| Compound | Space group | System | Theory | Remark | Result | measured |
|---|---|---|---|---|---|---|
| Ag₂Ge₂LaSr | P3̄m1 | - | DFT (r2SCAN) | - | resistivity rise at 300 K 0.35 % per K; resistivity at 77 K 11 μΩ cm; resistivity of 8nm wire along best of three axes at 300 K 57 μΩ cm; current weighted mean free path at 300 K 5.3 nm; Drude lifetime at 300 K 10 fs; electronic thermal conductivity by Wiedemann Franz at 300 K 13 W/(m K) | - |
| rock-salt neptunium monoarsenide | - | - | hybrid DFT (HSE06) | - | volume 24.8 Å³ per atom | volume = 24.67 Å³/atom (diffraction) |
| BiO(IO3) | Pca21 | (010) surface | r²SCAN+rVV10 | - | surface energy 0.40 J/m² | - |
| Ga₂Gd₃InMg₃ | P6̄2m | - | DFT (r2SCAN) | - | states at the Fermi level 0.12 per eV per atom | - |
| C₈H₇EuO₉S | P1̄ | - | r²SCAN+rVV10 | - | shear modulus 14.4 GPa; Young's modulus 37.8 GPa; Poisson ratio 0.31; density 2.60 g/cm³; hydrostatic bulk modulus 27.1 GPa; universal anisotropy index 3.7 | - |
| Sr2YTaO6 | P21/c | at 8 GPa | hybrid DFT (HSE06) | - | calculated band gap 5.56 eV | Sr2YTaO6 (P21/c) at ambient pressure: band gap = 4.7 eV (powder, diffuse reflectance) |
| Mn₂SeTe₂ | P1̄ | - | r²SCAN+rVV10 | - | largest atomic moment 4.04 μB; magnetisation 0.00 T; size of the spin polarisation at Fermi level 0.00 %; lead of parallel spins over the best other order -9 meV per magnetic atom | - |
| MnMoSe₄ | P6̄m2 | at T = 600 K | r²SCAN+rVV10 | - | lattice thermal conductivity (a) 20 W/(m K); lattice thermal conductivity (b) 20 W/(m K); lattice thermal conductivity (c) 1.1 W/(m K) | - |
| Al₃As₄In₃P₂ | P3m1 | biaxial ε_∥ = +1.5%, (0001) plane | DFT (PBEsol) | - | volume 25.1 Å³ per atom | - |
| LaPtSi₂ | Cmcm | - | DFT (r2SCAN) | - | mean Bader charge (La) 1.56 e; mean Bader charge (Pt) -1.90 e; mean Bader charge (Si) 0.17 e | - |
| FeO₈PaSi₂ | I4̄m2 | - | r²SCAN+U | - | field gradient Vzz (Fe) 2.51 ×10²¹ V/m²; field gradient's asymmetry (Fe) 0.01 | - |
| Ag₁₂Al₆Zn | R3̄ | - | DFT (r2SCAN) | - | states at the Fermi level per eV per atom of its element (Ag 4d) 0.043; states at the Fermi level per eV per atom of its element (Zn 3d) 0.002; states at the Fermi level per eV per atom of its element (Al 3p) 0.32 | - |
| F₄HLi₅ | R3̄m | V_Li[0] defect (site 2 of 3), pure-element reservoirs, 40-atom supercell | r²SCAN+rVV10 | - | formation energy 4.18 eV | - |
| BaTiS3 | Cmc21 | - | hybrid DFT (HSE06) | - | calculated band gap 0.73 eV | BaTiS3 (quasi-1D hexagonal, P63cm): band gap = 0.35 eV (polarised infrared transmission) |
| FeMg₂W | P4/nmm | - | DFT (r2SCAN) | the magnetic order is undecided | magnetic moment 0.66 μB per atom | - |
| Na2LiNiCl6 | P1 | - | r²SCAN+U | - | formation energy -1.46 eV per atom | - |